Task: estimate the r2SCAN meta-GGA result for V5W5Si6 (Cm, No. 8).
Answer: ΔE_hull 41 meV per atom, crystal binding energy relative to isolated atoms 6.11 eV atom⁻¹, total density of states (TDOS) at EF 0.63 per eV per atom, Sommerfeld constant without mass enhancement 23.8 mJ/(mol K²), ρ 10.18 g/cc and ΔEf with SOC -0.395 eV atom⁻¹

Q: What does r2SCAN meta-GGA give for Sc4Zn3Ge (R-3m, No. 166)?
A: The ΔE_hull is 67 meV per atom, the crystal binding energy relative to isolated atoms is 3.56 eV atom⁻¹, the total density of states (TDOS) at EF is 0.71 per eV per atom, the Sommerfeld constant without mass enhancement is 13.44 mJ/(mol K²) and the ρ is 5.06 g/cc.

In experiments on Ga2Te3 (F-43m), the linear thermal expansion coefficient is 8.3 10⁻⁶/K (300 K) and the heat capacity is 129.58 J/(mol K) (298 K). In experiments on Ga2Te3 (cubic, F-43m), the standard entropy is 213.4 J/(mol K) (298 K).
Q: What does DFT (PBEsol) give for gallium(III) telluride (Ga2Te3) (Imm2, No. 44)?
A: The lowest zone-center optical phonon frequency (negative if imaginary) is 22.08 1/cm, the directionally averaged linear coefficient of thermal expansion (CTE) at 300 K is 10.51 ppm/K, the thermodynamic Grüneisen parameter γth at 300 K is 0.665, the Cp at 300 K is 121.05 J/(mol K) and the third-law entropy at 298.15 K is 217.30 J/(mol K).

Task: estimate the PBEsol+DMFT result for HfVSe4 (P21/m, No. 11).
Answer: linear specific heat coefficient γ 25.410 mJ/(mol K²)

Q: What does r²SCAN+rVV10 give for glassy Se0.84As0.16 (remark: a learned potential made the glass)?
A: The vibrational entropy at 300 K is 5.29 k_B per atom and the zero point energy EZP is 24.7 meV per atom.

Task: estimate the r2SCAN meta-GGA result for Zr4Nb2Ge3C3 (C2/c, No. 15).
Answer: ΔE_hull 36 meV per atom, crystal binding energy relative to isolated atoms 6.65 eV atom⁻¹, total density of states (TDOS) at EF 0.39 per eV per atom, Sommerfeld constant without mass enhancement 11.2 mJ/(mol K²) and ρ 7.09 g/cc

Task: estimate the PBEsol+DMFT result for NbTiPt6 (P4/mmm, No. 123).
Answer: linear specific heat coefficient γ 23.664 mJ/(mol K²)

When BAs (F-43m) is measured, the linear thermal expansion coefficient is 3.6 10⁻⁶/K (zinc blende, 300 K, single-crystal XRD plus neutron powder diffraction), the Grüneisen parameter is 0.82 (cubic), the heat capacity is 34 J/(mol K) (zincblende, 300 K) and the standard entropy is 31.5 J/(mol K) (298 K).
Task: estimate the r2SCAN meta-GGA result for cubic boron arsenide (BAs).
Answer: directionally averaged linear coefficient of thermal expansion (CTE) at 300 K 4.067 ppm/K, thermodynamic Grüneisen parameter γth at 300 K 0.843, Cp at 300 K 34.16 J/(mol K) and third-law entropy at 298.15 K 30.62 J/(mol K)

Task: estimate the r2SCAN meta-GGA result for MgAs2O6 (P63/mcm, No. 193).
Answer: Cv (T = 50 K) 11.7 J/(mol K), Cv (T = 100 K) 45.0 J/(mol K), Cv (T = 200 K) 108.9 J/(mol K), Cv (T = 298 K) 151.2 J/(mol K), Cv (T = 600 K) 200.7 J/(mol K) and Cv (T = 1000 K) 215.1 J/(mol K)

Task: estimate the r²SCAN+rVV10 result for LiTl2CuSe4 (I-4, No. 82).
Answer: 50 K vibrational entropy 64.0 J/(mol K), 100 K vibrational entropy 140.8 J/(mol K), 200 K vibrational entropy 252.0 J/(mol K), 298 K vibrational entropy 325.6 J/(mol K), 600 K vibrational entropy 460.8 J/(mol K) and 1000 K vibrational entropy 561.6 J/(mol K)

Task: estimate the r2SCAN meta-GGA result for ordered Mg0.5Hg0.5S (P-4m2, No. 115).
Answer: 50 K vibrational entropy 13.6 J/(mol K), 100 K vibrational entropy 28.0 J/(mol K), 200 K vibrational entropy 52.0 J/(mol K), 298 K vibrational entropy 69.2 J/(mol K), 600 K vibrational entropy 102.4 J/(mol K) and 1000 K vibrational entropy 127.4 J/(mol K)

Task: estimate the r²SCAN+rVV10 result for Sr3Bi4 (Cmcm, No. 63).
Answer: ΔE_hull 29 meV per atom, crystal binding energy relative to isolated atoms 3.16 eV atom⁻¹, total density of states (TDOS) at EF 0.27 per eV per atom, Sommerfeld constant without mass enhancement 4.55 mJ/(mol K²), ρ 7.35 g/cc and ΔEf with SOC -0.868 eV atom⁻¹

Task: estimate the r2SCAN meta-GGA result for BaPdSn (P213).
Answer: ΔE_hull 17 meV per atom, crystal binding energy relative to isolated atoms 3.95 eV atom⁻¹, total density of states (TDOS) at EF 0.22 per eV per atom, Sommerfeld constant without mass enhancement 1.56 mJ/(mol K²), ρ 6.57 g/cc and ΔEf with SOC -0.812 eV atom⁻¹

Q: What does r2SCAN meta-GGA give for Ti6In2N (P4/mmm, No. 123)?
A: The ΔE_hull is 34 meV per atom, the crystal binding energy relative to isolated atoms is 4.82 eV atom⁻¹, the total density of states (TDOS) at EF is 0.69 per eV per atom, the Sommerfeld constant without mass enhancement is 14.58 mJ/(mol K²) and the ρ is 5.98 g/cc.

Task: estimate the r2SCAN meta-GGA result for RhPd6Pt5 (Immm, No. 71).
Answer: ΔE_hull 21 meV per atom, crystal binding energy relative to isolated atoms 4.88 eV atom⁻¹, total density of states (TDOS) at EF 1.33 per eV per atom, Sommerfeld constant without mass enhancement 37.7 mJ/(mol K²), ρ 15.82 g/cc and ΔEf with SOC -0.019 eV atom⁻¹

Measurements on Ti3GeC2 (P63/mmc) find a Sommerfeld coefficient of 6.42 mJ/(mol K²) (MAX phase, low-temperature heat capacity).
Q: What does r²SCAN+DMFT at 600 K with a fixed double counting give for Ti3GeC2 MAX phase?
A: The magnetic-ion character at the poorer band edge in DMFT, set to 0 if gapless or if a wide band determines the gap is 0.00 % and the electronic heat capacity coefficient by DMFT is 4.98 mJ/(mol K²).

Q: What does PBEsol+DMFT give for VW3Cr4 (P4/mmm, No. 123)?
A: The linear specific heat coefficient γ is 12.928 mJ/(mol K²).

Q: What does r2SCAN meta-GGA give for Ag5Sb (Cmmm, No. 65)?
A: The ΔE_hull is 37 meV per atom, the crystal binding energy relative to isolated atoms is 2.78 eV atom⁻¹, the total density of states (TDOS) at EF is 0.27 per eV per atom, the Sommerfeld constant without mass enhancement is 3.78 mJ/(mol K²), the ρ is 9.82 g/cc and the ΔEf with SOC is 0.039 eV atom⁻¹.

Q: What does r2SCAN meta-GGA give for Fe2NiB2 (P4/mbm, No. 127)?
A: The ΔE_hull is 40 meV per atom, the crystal binding energy relative to isolated atoms is 5.50 eV atom⁻¹, the total density of states (TDOS) at EF is 0.45 per eV per atom, the Sommerfeld constant without mass enhancement is 5.25 mJ/(mol K²) and the ρ is 7.41 g/cc.

Q: What does r²SCAN+rVV10 give for Cu2CrS4 (P-42m)?
A: The 50 K vibrational entropy is 21.0 J/(mol K), the 100 K vibrational entropy is 59.5 J/(mol K), the 200 K vibrational entropy is 133.0 J/(mol K), the 298 K vibrational entropy is 189.7 J/(mol K), the 600 K vibrational entropy is 302.4 J/(mol K) and the 1000 K vibrational entropy is 389.2 J/(mol K).

Q: What does r2SCAN meta-GGA give for Zr5Pb3S (P63/mcm, No. 193)?
A: The ΔE_hull is 0.0 meV per atom, the crystal binding energy relative to isolated atoms is 5.20 eV atom⁻¹, the total density of states (TDOS) at EF is 0.43 per eV per atom, the Sommerfeld constant without mass enhancement is 9.18 mJ/(mol K²), the ρ is 9.39 g/cc and the ΔEf with SOC is -0.783 eV atom⁻¹.

Q: What does DFT (PBEsol) give for Ta2V (I4/mmm)?
A: The lowest zone-center optical phonon frequency (negative if imaginary) is 137.3 1/cm, the directionally averaged linear coefficient of thermal expansion (CTE) at 300 K is 7.242 ppm/K, the thermodynamic Grüneisen parameter γth at 300 K is 1.721, the Cp at 300 K is 75.54 J/(mol K) and the third-law entropy at 298.15 K is 112.38 J/(mol K).

Q: What does r²SCAN+rVV10 give for BiCuSnTe3 (P21/m, No. 11)?
A: The ΔE_hull is 70 meV per atom, the crystal binding energy relative to isolated atoms is 3.10 eV atom⁻¹, the total density of states (TDOS) at EF is 0.27 per eV per atom, the Sommerfeld constant without mass enhancement is 3.78 mJ/(mol K²), the ρ is 7.00 g/cc and the ΔEf with SOC is -0.129 eV atom⁻¹.

Task: estimate the PBEsol+DMFT result for NbAu4 (I4/m, No. 87) (-1.6% axial strain in the [001] direction).
Answer: linear specific heat coefficient γ 16.445 mJ/(mol K²)

Task: estimate the r²SCAN+rVV10 result for glassy Ti0.56Zr0.44Ox (remark: a learned potential made the glass).
Answer: vibrational entropy at 300 K 2.08 k_B per atom and zero point energy EZP 72.5 meV per atom

Task: estimate the PBEsol+DMFT result for Sc4RuCo (P4/mmm, No. 123).
Answer: linear specific heat coefficient γ 17.286 mJ/(mol K²)

Task: estimate the r2SCAN meta-GGA result for Ti4N3 (Cmmm).
Answer: 50 K vibrational entropy 2.1 J/(mol K), 100 K vibrational entropy 16.1 J/(mol K), 200 K vibrational entropy 62.3 J/(mol K), 298 K vibrational entropy 107.8 J/(mol K), 600 K vibrational entropy 210.7 J/(mol K) and 1000 K vibrational entropy 295.4 J/(mol K)

Q: What does r2SCAN meta-GGA give for garnet-type Sr3In2Ge3O12?
A: The Cv (T = 50 K) is 58 J/(mol K), the Cv (T = 100 K) is 164 J/(mol K), the Cv (T = 200 K) is 310 J/(mol K), the Cv (T = 298 K) is 384 J/(mol K), the Cv (T = 600 K) is 462 J/(mol K) and the Cv (T = 1000 K) is 484 J/(mol K).

Q: What does r²SCAN+rVV10 give for glassy C-N-Si (30 at.% N and 24 at.% Si, balance C, 2.791 g/cm3) (remark: a learned potential made the glass)?
A: The vibrational entropy at 300 K is 0.957 k_B per atom and the zero point energy EZP is 134 meV per atom.

In experiments on Cu2NiSn (alloy, Fm-3m), the formation enthalpy is -56.39 kJ/mol, or -0.1461 eV/atom (298 K, tin solution drop calorimetry).
Q: What does r2SCAN meta-GGA give for Cu2NiSn (P4/mmm, No. 123)?
A: The ΔE_hull is 107 meV per atom, the crystal binding energy relative to isolated atoms is 3.93 eV atom⁻¹, the total density of states (TDOS) at EF is 0.40 per eV per atom, the Sommerfeld constant without mass enhancement is 3.80 mJ/(mol K²), the ρ is 9.41 g/cc and the ΔEf with SOC is 0.000 eV atom⁻¹.

Task: estimate the r²SCAN+rVV10 result for CoNb3Te8 (P-6m2).
Answer: ΔE_hull 48 meV per atom, crystal binding energy relative to isolated atoms 4.19 eV atom⁻¹, total density of states (TDOS) at EF 0.48 per eV per atom, Sommerfeld constant without mass enhancement 13.7 mJ/(mol K²), ρ 7.12 g/cc and ΔEf with SOC -0.404 eV atom⁻¹

Q: What does r2SCAN meta-GGA give for MgAuIn (F-43m, No. 216)?
A: The lowest zone-center optical phonon frequency (negative if imaginary) is 128.7 1/cm, the directionally averaged linear coefficient of thermal expansion (CTE) at 300 K is 14.20 ppm/K, the thermodynamic Grüneisen parameter γth at 300 K is 1.756, the Cp at 300 K is 74.40 J/(mol K) and the third-law entropy at 298.15 K is 121.14 J/(mol K).